Simulation summary

## B2 K2 O6 Zr1 in R-3m, V_O center, optimal growth conditions for forming the defect
r²SCAN with HSE06 band edges results
formation energy with the Fermi level at midgap: 1.59 eV

## Co1 Ga1 Mn1 in I4mm
DFT (r2SCAN) results
fraction of the positive contribution to thermal expansion canceled by modes with negative Grüneisen parameters at 300 K (r2SCAN): 0.00 %
r2SCAN full-QHA average linear CTE at 300 K: 13.0 ppm/°C

## Ag1 In2 Y2 in C2/m
DFT (r2SCAN) results
wavelength of the dip in reflectivity: 400 nm
R at the reflectance dip: 36 %

## Ag1 As3 Sn2 in Cc, p-type conduction
HSE06 + SOC results
thermopower at 300 K for a doping level of 1e+18 cm⁻³: 77 μV K⁻¹
thermopower at 300 K for a doping level of 1e+19 cm⁻³: 167 μV K⁻¹
thermopower at 300 K for a doping level of 1e+20 cm⁻³: 60 μV K⁻¹
thermopower at 300 K for a doping level of 1e+21 cm⁻³: 24 μV K⁻¹

## TiGe2 in Cmcm
DFT (r2SCAN) results
resistivity temperature coefficient α at 300 K: 0.39 % per K
electrical resistivity at 77 K: 2.9 micro-ohm cm
8 nm wire resistivity at 300 K along the best of three axes: 41 micro-ohm cm
current-weighted carrier mean free path ℓ (300 K): 10 nm
τ_Drude (300 K): 20 fs
electronic contribution to the thermal conductivity at 300 K (Wiedemann–Franz law): 27 W/(m·K)

## Li2FeAlO4 in C2221
r²SCAN+U results
G: 41 GPa
Young's modulus: 108 GPa

## As2 Cs1 Mg2 Rb1 in P4mm
DFT (PBEsol) results
remark: doubtful
relative permittivity ε_r (electronic contribution, averaged over directions): 7.253
zero-frequency electronic refractive index (directional average): 2.693

## Ba2Ca3Ag2 in C2/m
optB86b-vdW results
DOS within ~0.2 eV of E_F: 0.914 states/eV per atom

## Cl6 Pu1 Tl1 in R-3
r²SCAN+rVV10 results
volume per atom: 30 Å3/atom

## Cu2FeCl6 in P-1
hybrid DFT (HSE06) results
calculated energy gap: 1.3 eV

## K2Zn5As4 in Cmcm
hybrid DFT (HSE06) results
electron Fermi-surface complexity factor calculated with the HSE06 hybrid functional: 1.9
m_e* (HSE06, lightest direction): 0.15 m_e
maximum eigenvalue of the electron effective mass tensor at the HSE06 level: 0.24 m_e
min[E_CB2(k) − E_CB1(k)] for k near the CBM (HSE06): 0.32 eV
assured HSE06 conduction-band complexity factor: 1.89
assured electron density-of-states effective mass (HSE06): 0.28 m_e

## Au4 Ba2 Ga3 Sb1 in P-4m2
DFT (r2SCAN) results
EFG tensor eigenvalue V_zz for Ba: -2.26 ×10²¹ V/m²
(V_xx − V_yy)/V_zz at the Ba site: 0.83
magnitude of the Ba quadrupole coupling constant: 12.9 MHz
highest Ba NQR frequency: 7.17 MHz
EFG tensor eigenvalue V_zz for Sb: -13.5 ×10²¹ V/m²
(V_xx − V_yy)/V_zz at the Sb site: 0.00

## Ti5Si4 in P41212, (110) surface, ending in Ti5Si4 over 2 Si
DFT (r2SCAN) results
surface energy σ: 2.0 J/m2

## BaHo2ZnO5 in Pnma
r²SCAN+D4 results
volume per atom: 14 Å3/atom
experiment: volume = 13.87 Å³/atom (diffraction)

## Ca2 Pd2 Zn15 in R-3m
DFT (r2SCAN) results
reflectance (λ = 450 nm): 64 %
reflectance (λ = 550 nm): 66 %
reflectance (λ = 633 nm): 73 %
reflectance (λ = 650 nm): 74 %

## Co1 Fe4 Ga1 in P4/mmm
DFT (r2SCAN) results
site magnetic moment (max.): 2.92 μB
saturation magnetization: 1.99 T
magnitude of the spin polarization at the Fermi level: 43 %
lowest energy among non-FM spin configurations, referenced to FM: 8 meV per magnetic atom